[SG4] stannite Cu2ZnSnSe4: volume = 22.6 Å³/atom; vs expt.: volume 22.93 Å³/atom (diffraction)
[r2SCAN+U] CuFe2O4 (P4122): volume = 10.6 Å³/atom
[r²SCAN] Pd2CuAl (Pmmm): volume = 13.6 Å³/atom
[r²SCAN] Na5CmO5 (C2/m): volume = 14.1 Å³/atom